DFT results

At the r²SCAN level, Y2Ir3CuGe4 (P-4m2, no. 115) shows a volume of 17.7 Å³ per atom.
According to r²SCAN, Mn4GaGe (P2/m) has a volume of 14.4 Å³ per atom.
According to rVV10, 1T-PtS2 has a volume of 19.1 Å³ per atom. As measured, it has a volume of 18.26 Å³/atom (diffraction).
At the PBEsol level, D022 VPt3 (-0.75% [110] uniaxial strain) shows a volume of 14.4 Å³ per atom. Measurements on unstrained VPt3 (I4/mmm) find a volume of 14.36 Å³/atom (diffraction).
At the HSE06 level, Heusler MnCo2Ge (biaxially strained by -3% in the (001) plane) shows a volume of 11.4 Å³ per atom.
According to r2SCAN+rVV10, Ni2ZrS4 (P3m1) has a volume of 17.4 Å³ per atom.
At the PBEsol level, Nb2IrCo (R-3m, no. 166) shows a volume of 15.1 Å³ per atom.
At the r2SCAN+rVV10 level, Cs3Li2I5 (Imm2, no. 44) shows a volume of 40.8 Å³ per atom.
According to r²SCAN, Cu2HfIn (P63/mmc, no. 194) has a volume of 16.4 Å³ per atom.
At the PBEsol level, Cd5ZnSSe5 (R3, no. 146) shows a volume of 26.5 Å³ per atom.
At the r2SCAN+rVV10 level, CdZn4Te5 (I-4, no. 82) shows a volume of 29.3 Å³ per atom.
At the MACE-MPA-0 (machine-learned potential) level, HfNbSi4C6 (Cm, no. 8) shows a volume of 11.9 Å³ per atom.